DFT results

[r²SCAN] NiRhIO6 in P-31c, #163: calculated E_g (direct) = 1.43 eV, calculated SOC-corrected band gap = 1.39 eV
[vdW-DF2] Cs2ZnGe3S8 in P21/c, #14 (remark: it relaxed far from the starting structure): average volume per atom = 30.3 Å³/atom [measured: volume = 27.55 Å³/atom (293 K, diffraction)]